Simulation summary

When GdBO3 [Pnma] is calculated with r²SCAN, the largest atomic moment is 6.79 μB, the magnetisation is 0.00 T and the lead of parallel spins over the best other order is -4 meV per magnetic atom. When GdBO3 (C2/c) is measured, the saturation moment per atom is 1.32 μB (powder, 2 K, magnetisation saturated in 9 T).
When trigonal YMnRuO₆ [#163] is calculated with r²SCAN, the largest atomic moment is 2.46 μB, the magnetisation is 0.00 T and the lead of parallel spins over the best other order is -45 meV per magnetic atom.
When rhombohedral Rb₂Co₂O₅ [#155] is calculated with r2SCAN+U, the largest atomic moment is 2.79 μB, the magnetisation is 0.00 T and the lead of parallel spins over the best other order is -444 meV per magnetic atom.
We ran GGA-PBE on tetragonal LiMnTe₂ [#122] and found that its largest atomic moment is 3.78 μB, its magnetisation is 0.38 T, its size of the spin polarisation at Fermi level is 100 % and its lead of parallel spins over the best other order is 63 meV per magnetic atom.
We ran r²SCAN on trigonal Mn₂NiAuSb₂ [#156] (remark: the magnetic order is undecided) and found that its largest atomic moment is 4.27 μB, its magnetisation is 0.00 T, its size of the spin polarisation at Fermi level is 0.0 % and its lead of parallel spins over the best other order is -2 meV per magnetic atom.
We ran r²SCAN on Pb3Fe2F10 [Immm] and found that its largest atomic moment is 3.51 μB, its magnetisation is 0.00 T and its lead of parallel spins over the best other order is -2 meV per magnetic atom.
When tetragonal CeMg₂Si₂ [#123] is calculated with GGA-PBE, the largest atomic moment is 0.73 μB, the magnetisation is 0.00 T, the size of the spin polarisation at Fermi level is 0.0 % and the lead of parallel spins over the best other order is -17 meV per magnetic atom.
We ran r²SCAN on FeRh3 [I4/mmm] and found that its largest atomic moment is 3.33 μB, its magnetisation is 0.00 T, its size of the spin polarisation at Fermi level is 0.0 % and its lead of parallel spins over the best other order is -37 meV per magnetic atom.
When rhombohedral NaRuO₃ [#148] is calculated with r²SCAN, the largest atomic moment is 1.40 μB, the magnetisation is 0.00 T and the lead of parallel spins over the best other order is -208 meV per magnetic atom.
We ran r2SCAN+rVV10 on K2V2HCl5 [Amm2] and found that its largest atomic moment is 1.84 μB, its magnetisation is 0.00 T and its lead of parallel spins over the best other order is -240 meV per magnetic atom.
When K2NiF5 [P4/mmm] is calculated with r2SCAN+U, the largest atomic moment is 0.91 μB, the magnetisation is 0.00 T and the lead of parallel spins over the best other order is -80.7 meV per magnetic atom.
We ran r2SCAN+U on monoclinic Li₂NiMn₂TiO₈ [#12] and found that its largest atomic moment is 2.64 μB, its magnetisation is 0.00 T and its lead of parallel spins over the best other order is -27 meV per magnetic atom.
We ran r²SCAN on orthorhombic Ba₂CuF₆ [#64] (remark: the magnetic order is undecided) and found that its largest atomic moment is 0.76 μB, its magnetisation is 0.09 T and its lead of parallel spins over the best other order is 0.0 meV per magnetic atom.
We ran r2SCAN+D4 on hexagonal Li₆Mo₂I₉Br₃ [#189] and found that its largest atomic moment is 1.89 μB, its magnetisation is 0.00 T and its lead of parallel spins over the best other order is -480.7 meV per magnetic atom.
When RbBiFe2O5 [P4/mmm] is calculated with r2SCAN+U, the largest atomic moment is 3.72 μB, the magnetisation is 0.00 T and the lead of parallel spins over the best other order is -281 meV per magnetic atom.
We ran r²SCAN on LiCr4O2N3 [R-3m] and found that its largest atomic moment is 2.37 μB, its magnetisation is 0.00 T and its lead of parallel spins over the best other order is -205 meV per magnetic atom.
We ran GGA-PBE on hexagonal Ti₄Fe₃ [#191] and found that its largest atomic moment is 1.44 μB, its magnetisation is 0.00 T, its size of the spin polarisation at Fermi level is 0.0 % and its lead of parallel spins over the best other order is -2 meV per magnetic atom.
We ran r2SCAN+U on monoclinic VO₂ [#8] and found that its largest atomic moment is 0.94 μB, its magnetisation is 0.40 T and its lead of parallel spins over the best other order is 17 meV per magnetic atom.
We ran r²SCAN on Fe5Be2P [Fmmm] and found that its largest atomic moment is 2.61 μB, its magnetisation is 1.64 T, its size of the spin polarisation at Fermi level is 32 % and its lead of parallel spins over the best other order is 38 meV per magnetic atom.
When orthorhombic Ba₂NiGa [#63] is calculated with r²SCAN, the largest atomic moment is 0.06 μB, the magnetisation is 0.01 T, the size of the spin polarisation at Fermi level is 23 % and the lead of parallel spins over the best other order is 35.5 meV per magnetic atom.
We ran r2SCAN+rVV10 on rhombohedral TlCr₂SbO₆ [#148] and found that its largest atomic moment is 2.42 μB, its magnetisation is 0.00 T and its lead of parallel spins over the best other order is -11 meV per magnetic atom.
We ran r2SCAN+rVV10 on LiVF3 [P21/c] and found that its largest atomic moment is 2.21 μB, its magnetisation is 0.00 T and its lead of parallel spins over the best other order is -59 meV per magnetic atom.
We ran r2SCAN+U on tetragonal LiFe₂Cl₅ [#141] and found that its largest atomic moment is 3.62 μB, its magnetisation is 0.00 T and its lead of parallel spins over the best other order is -5 meV per magnetic atom.
When Co3CrO4(OH)4 [P212121] is calculated with r²SCAN, the largest atomic moment is 2.34 μB, the magnetisation is 0.00 T and the lead of parallel spins over the best other order is -6 meV per magnetic atom.